Ca3LaRhO6 (calcium lanthanum rhodium oxide) (R-3c, rhombohedral), positive charge carriers (holes) | r²SCAN + spin-orbit coupling | maximum S²σ/τ at 300 K 13 ×10¹⁰ W/(m K² s) | maximum S²σ/τ at 600 K 17 ×10¹⁰ W/(m K² s) | maximum S²σ/τ at 900 K 19 ×10¹⁰ W/(m K² s)
Mg2Sn3O8 (P63mc) | the study of doping limits (r²SCAN, against HSE06's band edges) | E_CBM − E_pin for n-type doping -0.27 eV | p-type Fermi level limit above Ev 2.08 eV
Na3Ag3MgBr8 (R-3m) | r²SCAN+rVV10 | average QTAIM charge of Na 0.87 e | average QTAIM charge of Ag 0.54 e | average QTAIM charge of Mg 1.71 e | average QTAIM charge of Br -0.74 e
Ba-Pt-Au-Zn compound Ba6PtAu2Zn (R3, rhombohedral) | r²SCAN | nearest-neighbour Ba–Pt distance 3.15 Å | nearest-neighbour Ba–Au distance 3.30 Å | nearest-neighbour Ba–Zn distance 3.44 Å
CaCu2SnS4 (calcium copper tin sulfide) (I-42m, tetragonal) | r²SCAN | bulk modulus B 63 GPa
Zr2SnC MAX phase (P63/mmc) | r²SCAN | ρ 7.19 g/cm^3 | decomposition energy (negative if stable) -18 meV atom⁻¹ | electronic density of states at the Fermi level N(EF) 0.39 per eV per atom; vs experiment: density 7.16 g/cm³ (211 MAX phase, theoretical density from lattice parameters)
CdSnSe2 (cadmium tin selenide) (P4/mmm, tetragonal), in the CdPbSe2 lattice | GGA-PBEsol (remark: without LO-TO splitting) | ω_max(Γ) 111 cm⁻¹
PaRuV2O8 (Cmmm) | HSE | highest V on-site moment magnitude within atom-centered spheres 0.79 μ_B | highest Ru on-site moment magnitude within atom-centered spheres 0.64 μ_B
quartz (SiO2) (P3221, trigonal), Na interstitial defect adjacent to Zr replacing Si (Na_{i}–Zr_{Si}) | HSE (remark: the host may rearrange around Zr_Si–Na_i(-1); shallow levels aren't counted) | lowest stable charge state -1 e
Cs3PaU2As6 (cesium protactinium uranium arsenide) (C2/m, monoclinic) | r²SCAN+rVV10 | average QTAIM charge of Cs 0.73 e | average QTAIM charge of Pa 1.90 e | average QTAIM charge of U 1.75 e | average QTAIM charge of As -1.26 e
Re2O5(SO4)2 (Pbcm, orthorhombic) | r²SCAN+rVV10 shifted to the HSE06 gap | n∞ 2.03 | high-frequency dielectric constant 4.10 | real refractive index (589 nm) 2.10 | static electronic birefringence 0.051 | optical anisotropy Δn (589 nm) 0.078 | Abbe number Vd 20
Li6Si2O7 (P-421m, tetragonal) | r²SCAN | max. thickness-shear k² 0.0 % | maximum e31,f of a clamped film 0.01 C m⁻² | max. energy harvesting FoM 0 GPa
SrPd2As3P (Imm2) | r²SCAN | density of states within about 0.4 eV of the Fermi energy 0.275 states/eV per atom | VRH shear modulus G 21.92 GPa | E_Hill 60.30 GPa | Poisson's ratio from the Hill-averaged bulk and shear moduli 0.376 | longitudinal wave velocity of the polycrystalline aggregate 4.301 km/s | shear sound speed (polycrystalline) 1.919 km/s
Nb5W2 (I4/mmm) | r²SCAN | plasma frequency 7.28 eV | r.m.s. Fermi speed 6.03 ×10⁵ m/s | figure of merit ρ0λ 6.15 ×10⁻¹⁶ Ω m² | minimum plasma frequency 6.14 eV | largest principal value of ωp 7.79 eV | ρ0λ along the best axis 5.33 ×10⁻¹⁶ Ω m²
Ca2WN3 (calcium tungsten nitride) (P-1, triclinic) | r²SCAN | me* 0.88 mₑ
C9H13N3O3 (P-1, triclinic) | r²SCAN | r²SCAN energy gap without spin-orbit interaction 2.55 eV
Ag2MgGeSe4 (I-4, tetragonal), at T = 300 K | r²SCAN+rVV10 | phonon frequency below which 50% of the heat is carried for a grain size of 100 nm 36 cm⁻¹ | phonon frequency below which 90% of the heat is carried for a grain size of 100 nm 105 cm⁻¹
C14H12O5S (P-1, triclinic) | r²SCAN+rVV10 | Pugh ratio (K/G) 2.80 | speed of longitudinal sound waves 3.27 km/s | vt 1.61 km/s | vm 1.81 km/s | Debye temperature 251 K | amorphous limit of the lattice thermal conductivity 0.79 W/m-K
Mn-Co-Al compound Mn2CoAl (P4mm, tetragonal) | r²SCAN | ρ 6.35 g/cm^3
Cu-Rh compound CuRh3 (I4/mmm, tetragonal), in the IrRh3 lattice | LDA | density of states within about 0.2 eV of the Fermi energy 1.211 states/eV per atom | average Fermi velocity 3.072 10⁵ m/s
Sc-Fe-Ga compound Sc3Fe2Ga6 (Pnma, orthorhombic) | r²SCAN | 4p orbital population per Ga atom (occupied states) 2.4 | Ga 4p-band center vs. EF (occupied states) -3.42 eV
Rh4Zn3Si (rhodium zinc silicide) (I4/mmm, tetragonal) | r²SCAN | small-sphere absorption in water over the 400–700 nm range 16 μm²/μm³ | small-sphere absorption in water over the 700–1350 nm range 7.6 μm²/μm³
Zr3SiO8 (I-42m, tetragonal) | HSE | calculated min. direct gap 5.86 eV | calculated Eg (with SOC) 5.65 eV
amorphous Ge44Sb21S23Se12 | r²SCAN+rVV10 (remark: a learned potential made the glass; its conductivities tend to be high) | minimum thermal conductivity κ_min at 300 K from the Cahill model 0.42 W/m-K | Cahill–Pohl κ_min in the high-temperature limit 0.43 W/m-K | longitudinal sound velocity 3.21 km/s | shear wave velocity 1.82 km/s
CoBi3 (P21/c) | r²SCAN+rVV10 | formation energy from the elements 0.13 eV per atom
KPdNpSe3 (potassium palladium neptunium selenide) (Cmcm, orthorhombic) | r²SCAN+rVV10 | average QTAIM charge of K 0.82 e | average QTAIM charge of Pd -0.07 e | average QTAIM charge of Np 1.81 e | average QTAIM charge of Se -0.85 e
Ta-Pt compound Ta5Pt3 (Cmmm, orthorhombic) | r²SCAN | bandwidth of hyperbolic dispersion 0.00 eV | ⟨ε2^inter⟩ (800–2500 nm) 65
Co-Ir-Pt compound CoIrPt (I4mm, tetragonal) | r²SCAN | reflectance at a wavelength of 450 nm 73 % | reflectance at a wavelength of 550 nm 73 % | reflectance at a wavelength of 633 nm 74 % | reflectance at a wavelength of 650 nm 74 %
NiMn0.5Cu0.5F6 (R-3, rhombohedral), randomly substituted solid solution | r²SCAN+U | ΔH_mix 13.3 meV atom⁻¹ | solid-solution interaction parameter W 0.425 eV per shared site | net magnetic spin moment μ_spin 0.37 μ_B/atom | ρ 4.24 g/cm^3 | relative volume of mixing ΔV_mix/V_Vegard 0.1 %
Li2SrCaMgSiN4 (P21/m, monoclinic) | r²SCAN+U ΔSCF, scaled to measurement | estimated position of the lowest-energy 4f–5d absorption of trivalent cerium 1.15 eV
CdZnSe2 (Cm) | HSE | calculated min. direct gap 1.85 eV | calculated Eg (with SOC) 1.73 eV | calculated minimum vertical band gap in the presence of SOC 1.73 eV; vs experiment: CdZnSe2 (alloy, F-43m): band gap 2.1 eV (experimental value quoted from Adachi's 2009 compilation)
La-Pd-Cu compound La2Pd5Cu5 (Pmmm, orthorhombic), (100)-oriented surface | r²SCAN | surface energy σ 1.45 J/m2